Simulation summary

Compound, Space group, System, Theory, Remark, Result, expt.
crystalline Y on amorphous Al2O3, -, -, r2SCAN with HSE06 band edges, a learned potential made the glass; doubtful, hole barrier 5.096 eV, -
AlF4H2NaSr, P3, -, r2SCAN+rVV10, -, volume 12.2 Å³/atom, -
Y-Mg-Ni compound Y2Mg2Ni15, R-3m, -, r²SCAN, -, formation energy -0.19 eV/atom, -
K(HF)(H2PO4), P21/c, -, r²SCAN, -, shear modulus 13.4 GPa; Young's modulus 32.8 GPa; Poisson ratio 0.22; density 2.30 g/cm³; hydrostatic bulk modulus 18.6 GPa; universal anisotropy index 1.2, -
barium bismuth iron sulfide Ba2BiFeS5, Pnma, for T = 600 K, r2SCAN+rVV10, -, lattice thermal conductivity 0.79 W/(m K); isotopically pure lattice thermal conductivity 0.79 W/(m K); lattice thermal conductivity in 100 nm grains 0.66 W/(m K); lattice thermal diffusivity 0.51 mm²/s; isochoric heat capacity 1.54 MJ/(m³ K); heat capacity weighted anharmonic linewidth percent of frequency 5.7, -
K4UO2(CO3)3, C2/c, -, r²SCAN, -, shear modulus 15.7 GPa; Young's modulus 40.5 GPa; Poisson ratio 0.29; density 3.51 g/cm³; hydrostatic bulk modulus 31.7 GPa; universal anisotropy index 0.60, "density 3.531 g/cm³ (agricolaite, calculated from X-ray cell, X-ray density)"
Tb-Cu-In compound TbCu4In, F-43m, -, r²SCAN, -, interband ε2 (0.5 eV) 0.05; interband ε2 (0.75 eV) 5.7; interband ε2 (1 eV) 37; interband ε2 (1.25 eV) 58; interband ε2 (1.5 eV) 86; interband ε2 (2 eV) 35, -
amorphous Y0.6Mg0.4O1.3 on GaN, -, -, dielectric-dependent PBE0, a learned potential made the glass, computed insulator gap 5.579 eV, -
Ca-Y-Ir compound CaYIr4, F-43m, -, r²SCAN, -, interband ε2 (0.5 eV) 53; interband ε2 (0.75 eV) 70; interband ε2 (1 eV) 49; interband ε2 (1.25 eV) 53; interband ε2 (1.5 eV) 54; interband ε2 (2 eV) 36, -
B2NpO6, C2, -, r2SCAN+rVV10, -, "electrons per atom (filled shells, O 2p) 4.6; band centre from the valence band top (filled shells, O 2p) -3.61 eV", -
Fdd2 Au2O3(110) on C2 BaTi2O5(10-1), -, -, r2SCAN+rVV10, -, shortest distance across 1.95 Å; interface dipole 0.466 eV, -
neodymium nickel arsenide NdNi2As2, I4/mmm, -, r²SCAN, -, volume 16.6 Å³/atom, NdNi2As2 (P4/nmm): volume 16.15 Å³/atom (diffraction)
NbO24P6V3, P1, -, HSE06, -, computed band gap 2.08 eV, -
cobalt monogermanide (CoGe), Pnma, -, r²SCAN, -, elastic constant (C11) 279 GPa; elastic constant (C12) 104 GPa; elastic constant (C13) 118 GPa; elastic constant (C22) 198 GPa; elastic constant (C23) 92.8 GPa; elastic constant (C33) 257 GPa, -
Bi4Cu2LaO12Sr3, P1, -, r2SCAN+U+rVV10, -, plasma frequency 1.94 eV; rms Fermi velocity 4.81 ×10⁵ m/s; resistivity times mean free path 66.8 ×10⁻¹⁶ Ω m²; lowest plasma frequency 0.08 eV; highest plasma frequency 2.50 eV; resistivity times mean free path along best axis 40.2 ×10⁻¹⁶ Ω m², -
Cu-Au compound Cu3Au, Pmmn, -, r²SCAN, -, nearest neighbours (Cu–Cu) 2.56 Å; nearest neighbours (Cu–Au) 2.63 Å, -